formula	unit cell volume (measured) [Å³]
MnBPbO4 (Pnma, Z = 4, diffraction)	340.4
Cs4PbCl6 (trigonal phase I, R-3c, hexagonal axes, Z = 6, single crystal, 300 K, hexagonal setting, single-crystal X-ray diffraction)	2487
ZnP2H11C3NO7 (P-1, 50 atoms per cell, 110 K, diffraction)	460
Na4B2O5 (C2/c, 44 atoms per cell, diffraction)	502.5